Computed values

Within DFT-PBEsol, tetragonal InBN2 (#115) (-2% biaxial strain in the (001) plane) is found to have a lowest Γ-point phonon frequency excluding acoustic modes (imaginary reported as negative) of 239.7 1/cm.
cubic TaNb2 (#227) was studied in DFT-PBEsol, where its lowest Γ-point phonon frequency excluding acoustic modes (imaginary reported as negative) equals 128.2 1/cm, its electron-phonon coupling parameter equals 0.358 and its electron MFP at room temperature equals 5.724 nm.
Within MACE-MPA-0 (machine-learned potential), Ta3Nb5 (Pmmm) is found to have a lowest Γ-point phonon frequency excluding acoustic modes (imaginary reported as negative) of 62.74 1/cm.
Within PET-OMat-S (machine-learned potential), monoclinic TiGa2AlP4 (#6) is found to have a lowest Γ-point phonon frequency excluding acoustic modes (imaginary reported as negative) of 64.76 1/cm.
In the lab, unstrained CdF2 (Fm-3m) shows a thermal conductivity of 4.3 W/(m K) (300 K) and a thermal conductivity of 4.4 W/(m K) (300 K, steady-state longitudinal heat flow). fluorite CdF2 (-0.8% biaxial strain in the (001) plane) was studied in DFT-PBEsol, where its lowest Γ-point phonon frequency excluding acoustic modes (imaginary reported as negative) equals 223.4 1/cm, its average lattice thermal conductivity at room temperature equals 4.371 W m⁻¹ K⁻¹, its lattice thermal conductivity κ_⊥ (normal to c) at room temperature equals 4.373 W m⁻¹ K⁻¹, its phonon thermal conductivity along the c-axis at room temperature equals 4.366 W m⁻¹ K⁻¹ and its mean phonon thermal conductivity κ_ph at room temperature, excluding phonon-isotope scattering equals 4.384 W m⁻¹ K⁻¹.
Within DFT-PBEsol, hexagonal W2TaC3 (#187) is found to have a lowest Γ-point phonon frequency excluding acoustic modes (imaginary reported as negative) of 127.2 1/cm, a ρ_ph(300 K) in the ab plane of 17.92 μΩ cm, a c-axis ρ_e-ph at room temperature of 73.35 μΩ cm, an electron-phonon coupling parameter of 0.375 and an electron MFP at room temperature of 6.433 nm.
Within DFT-PBEsol, rock-salt YS (-1% uniaxial strain along [110]) is found to have a lowest Γ-point phonon frequency excluding acoustic modes (imaginary reported as negative) of 298.0 1/cm, an electron-phonon coupling parameter of 0.602 and an electron MFP at room temperature of 5.204 nm.
Within DFT-PBEsol, tetragonal TaNbC2 (#123) is found to have a lowest Γ-point phonon frequency excluding acoustic modes (imaginary reported as negative) of 183.7 1/cm.
Within PET-OMAD-S (machine-learned potential), orthorhombic TaW2Nb (#47) (on the lattice of TaW2Mo) is found to have a lowest Γ-point phonon frequency excluding acoustic modes (imaginary reported as negative) of 132.8 1/cm.
Within DFT-PBEsol, L12 ScPt3 (+3% uniaxial strain along [001]) is found to have a lowest Γ-point phonon frequency excluding acoustic modes (imaginary reported as negative) of 115.7 1/cm, a ρ_ph(300 K) in the ab plane of 16.16 μΩ cm, a c-axis ρ_e-ph at room temperature of 16.65 μΩ cm, an electron-phonon coupling parameter of 0.310 and an electron MFP at room temperature of 8.510 nm.
Within DFT-PBEsol, cubic Sc3ZnC (#221) is found to have a lowest Γ-point phonon frequency excluding acoustic modes (imaginary reported as negative) of 111.6 1/cm.
Within DFT-r2SCAN, A15 V3Ir is found to have a lowest Γ-point phonon frequency excluding acoustic modes (imaginary reported as negative) of 139.0 1/cm, an electron-phonon coupling parameter of 0.223 and an electron MFP at room temperature of 8.656 nm.